Simulation summary

| Crystal | Space group | Case | Method | Remark | Result | experimental value |
|---|---|---|---|---|---|---|
| AlB2-type VB2 | P6/mmm | - | GGA-PBE | - | ΔE_f -0.74 eV/atom | formation enthalpy = -203.9 kJ/mol (hexagonal) |
| SrZn2F6 | P-31m | - | r²SCAN | - | in-plane (ab) electron effective mass 0.52 mₑ; electron effective mass along c 0.58 mₑ | - |
| YInSe₃ | R3m | - | r2SCAN+rVV10 | - | shear elastic modulus 16.6 GPa; Young's modulus of elasticity 43.3 GPa; Poisson ratio 0.30; crystal density 5.08 g/cm^3; bulk modulus 35.4 GPa; universal anisotropy index A^U 0.77 | - |
| Mg3Al2Si3O12 | Ia-3d | Si on Al's site, in the growth that favours it most | r2SCAN with HSE06 band edges | further charges may be stable | energy of defect formation with the Fermi level at the gap centre 0.04 eV | - |
| MoSSe/PtSeTe heterobilayer | - | - | r2SCAN+rVV10 | - | binding energy between the layers 15.9 meV/Å²; d_interlayer 3.67 Å; potential step due to the interface dipole 0.0506 eV | - |
| Ca₂RuNbO₆ | P2₁/m | - | HSE | - | calculated bandgap energy 1.44 eV | - |
| I41/amd YSi2(001) on Fm-3m LaSe(100) | - | - | r2SCAN+rVV10 | - | work of separation W_sep 1.43 J m-2; minimum distance across the interface d_min 2.87 Å; interfacial contact potential 2.24 eV | - |
| La₇Rh₃ | P6₃mc | - | r²SCAN | - | absorption cross section per particle volume (C_abs/V) for a small sphere immersed in water, 400 to 700 nm 18 μm²/μm³; absorption cross section per particle volume (C_abs/V) for a small sphere immersed in water, 700 to 1350 nm 4.7 μm²/μm³ | - |
| ordered Hf₀.₂₅Ti₀.₇₅N | Cmmm | - | PBEsol + spin-orbit coupling | - | Drude plasma energy 7.1 eV; rms Fermi velocity √⟨v_F²⟩ 0.69 ×10⁶ m/s; ω_log 32 meV; root-mean-square phonon energy ħω_2 weighted by electron–phonon coupling 40 meV; Eliashberg function moment 2∫ω α²F(ω) dω 1200 meV²; phonon energy at 50% of the integrated e-ph coupling strength λ 29 meV | - |
| SiPF | P3m1 | - | r2SCAN+rVV10 | - | electric field gradient V_zz at Si 1.51 ×10²¹ V/m²; asymmetry parameter η of the Si EFG tensor 0.00; electric field gradient V_zz at P -6.36 ×10²¹ V/m²; asymmetry parameter η of the P EFG tensor 0.00; electric field gradient V_zz at F 10.8 ×10²¹ V/m²; asymmetry parameter η of the F EFG tensor 0.00 | - |
| La₂NiTiO₆ | P2₁/m | - | r2SCAN+U | - | cell volume per atom 12.2 Å3/atom | - |
| MgPdPtAu | Pmmm | - | r²SCAN | - | unscreened Drude plasma energy 6.14 eV; minimum unscreened plasma energy over polarizations 5.69 eV; plasmonic quality factor −ε_1/ε_2 at 633 nm 0.14; solar absorptance of an opaque sample 36 %; light transmittance τ_v of a 10 nm layer 20 %; spectral extent of optical hyperbolicity 0.00 eV | - |
| TlClO₄ | Pnma | free carriers (electrons) | HSE06 + spin-orbit coupling | - | largest ratio of power factor to scattering time at 300 K with a thermopower of at least 100 μV/K in magnitude 12 ×10¹⁰ W/(m K² s) | - |
| ordered Ga₀.₅Al₀.₅Cl₃ | P3̄1m | - | r2SCAN+rVV10 | - | shear elastic modulus 11 GPa; Young's modulus of elasticity 29 GPa | - |
| Sr3Ca2Mg | Cmmm | - | r²SCAN | - | reflectivity at 450 nm 52 %; reflectivity at 550 nm 61 %; reflectivity at 633 nm 69 %; reflectivity at 650 nm 69 % | - |
| La₂Pd₄ZnSi₃ | P4̄m2 | - | r²SCAN | - | unscreened plasma frequency 4.00 eV; v_F,rms 4.99 ×10⁵ m/s; resistivity–mean free path product (ρλ) 16.2 ×10⁻¹⁶ Ω m²; smallest principal plasma frequency 2.97 eV; Drude plasma energy (maximum over directions) 4.42 eV; resistivity scaling figure of merit ρλ for the best axis 13.4 ×10⁻¹⁶ Ω m² | - |
| Au₃Al | Pmmn | - | r²SCAN | - | spectral extent of optical hyperbolicity 0.00 eV; average imaginary part of the interband relative permittivity (800–2500 nm) 28 | - |
| ordered Mg₀.₇₅Cd₀.₂₅Te | P4̄m2 | - | r2SCAN+rVV10 and r2SCAN | - | highest electromechanical coupling k² in the thickness-shear mode 1.4 %; thin-film piezo coefficient e31f (max.) 0.15 C/m²; maximum energy harvesting figure of merit 0.3 GPa | - |
| V5Sn | Cmmm | - | GGA-PBEsol | - | cell volume per atom 14.1 Å3/atom | - |
| Sc5TaCo6 | Immm | - | r²SCAN | - | cell volume per atom 15.2 Å3/atom | - |
| chalcopyrite AgInTe₂ | - | Fe replacing Ag, 1/8 substitution | r²SCAN | - | calculated largest spacing between adjacent energy levels near the Fermi level 0.228 eV; calculated energy gap between occupied and unoccupied states 0.000 eV | undoped AgInTe2 (I-42d): band gap = 0.96 eV |
| a-Mg₀.₇Ta₀.₃O₁.₄₅ gate dielectric on Ge | - | - | r2SCAN with hybrid band edges | a learned potential made the glass; this method failed its lab check | CBO (barrier for electrons) 2.639 eV; VBO (barrier for holes) 2.986 eV | - |
| Ba₃In₂Sb₄ | C2/c | - | r2SCAN+rVV10 | - | formation energy relative to the convex hull 13 meV per atom; E_coh per atom 3.50 eV/atom; crystal density 5.47 g/cm^3; ΔH_f (incl. SOC) -0.935 eV/atom | - |
| Mg2Cu4Al3 | Cmce | - | r²SCAN | - | interband contribution to ε_2 at 0.5 eV 108; interband contribution to ε_2 at 0.75 eV 68; interband contribution to ε_2 at 1 eV 38; interband contribution to ε_2 at 1.25 eV 26; interband contribution to ε_2 at 1.5 eV 22; interband contribution to ε_2 at 2 eV 13 | - |